In3GaSb4 in I-42m, +2% uniaxial strain along [110] by DFT (PBEsol) => volume per atom 33 Å³/atom
Cu3Pt in I4/mmm by DFT (r2SCAN) => volume per atom 12 Å³/atom
Al2In4P3As3 in P3m1, at 4 GPa by hybrid DFT (HSE06) => volume per atom 24 Å³/atom
GeAs2O5 in Pbcn by DFT (r2SCAN) => volume per atom 12 Å³/atom
NbBaO2N in P4mm by r2SCANh => volume per atom 15 Å³/atom
Zn5AuTi4 in C2/m by DFT (r2SCAN) => volume per atom 15 Å³/atom
ZnPt2ScLa in I-4m2, (001) biaxial strain, ε = -1.5% by rMS-RPBEl => volume per atom 21 Å³/atom
MoGe in P2_13 by LAK => volume per atom 16 Å³/atom
Pt2TiZrSi2 in P-4m2, (001) biaxial strain, ε = -1.5% by LAK => volume per atom 18 Å³/atom
CdMn4Nb in F-43m by MACE-MPA-0 (machine-learned potential) => volume per atom 14 Å³/atom
PdPtGeSi in P4mm by rSCAN => volume per atom 15 Å³/atom
WZrO4 in I4_1/amd by r2SCAN+U => volume per atom 11 Å³/atom
Sr2LaIn3 in Cmmm by DFT (r2SCAN) => volume per atom 33 Å³/atom
Bi3Ag4Mg4Sb in I4mm by DFT (PBEsol) => volume per atom 23 Å³/atom
In3CdZr2 in Cmmm by DFT (r2SCAN) => volume per atom 22 Å³/atom
La2AgAl4Si3 in P-4m2 by DFT (r2SCAN) => volume per atom 20 Å³/atom
C4N6 in Cmce, at 6 GPa by r2SCAN+D3(BJ) => volume per atom 11 Å³/atom; vs expt.: C4N6 (Cmce) at ambient pressure: volume 14.21 Å³/atom (150 K, diffraction)
K2BrClF8 in Immm by DFT (r2SCAN) => volume per atom 16 Å³/atom
Ag5AsSe4 in P1 by r2SCAN+rVV10 => volume per atom 22 Å³/atom
IrRhTi2As2 in Pm by DFT (r2SCAN) => volume per atom 17 Å³/atom
ZnCd4HgTe2Se4 in Cm by r2SCAN+rVV10 => volume per atom 29 Å³/atom
ScAg2CsP2O8 in P-3m1 by hybrid DFT (HSE06) => volume per atom 14 Å³/atom
La2CuAgSi2 in P-6m2 by DFT (r2SCAN) => volume per atom 23 Å³/atom
OsSr2H6 in Fm-3m by DFT (r2SCAN) => volume per atom 12 Å³/atom